When cubic ordered CdTe$_{0.75}$S$_{0.25}$ (space group Pm$\bar{3}$m) is calculated with PET-OMat-S (machine-learned potential), the cell volume per atom is 27.0 Å3/atom. We ran PBEsol on Ba2CaAl (space group P4/mmm) and found that its cell volume per atom is 41.0 Å3/atom. We ran r2SCAN on orthorhombic SrPdGe$_3$ (strontium palladium germanide) (space group Fmm2) and found that its cell volume per atom is 20.7 Å3/atom. We ran r2SCAN on Mg6Pt5Ga (space group Immm) and found that its cell volume per atom is 15.8 Å3/atom. In experiments on Ga2S3 (Cc), the volume is 21.34 Å³/atom (294 K, diffraction). When Ga2S3 (space group Cm) is calculated with r2SCAN, the cell volume per atom is 24.2 Å3/atom. When TaSiGe (space group P3112) (-1.6% uniaxial strain along [0001]) is calculated with r²SCAN+SOC, the cell volume per atom is 15.0 Å3/atom. When rhombohedral La$_2$SbSe (space group R$\bar{3}$m) is calculated with r²SCAN+D3(BJ)-ATM, the cell volume per atom is 31.4 Å3/atom. When monoclinic WBS$_4$ (space group P2$_1$) is calculated with HSE06+D3, the cell volume per atom is 18.4 Å3/atom. When Co7Ag (space group Fmm2) is calculated with MACE-MPA-0 (machine-learned potential), the cell volume per atom is 11.8 Å3/atom. We ran MACE-MPA-0 (machine-learned potential) on K3Na2Br5 (space group I4/mmm) and found that its cell volume per atom is 34.1 Å3/atom. We ran r2SCAN on rhombohedral CuPt$_4$S$_8$ (copper platinum sulfide) (space group R$\bar{3}$m) and found that its cell volume per atom is 19.1 Å3/atom. When Rb2SrCaAsP (space group Pm) (-1.5% uniaxial strain along [100]) is calculated with PBEsol, the cell volume per atom is 35.0 Å3/atom.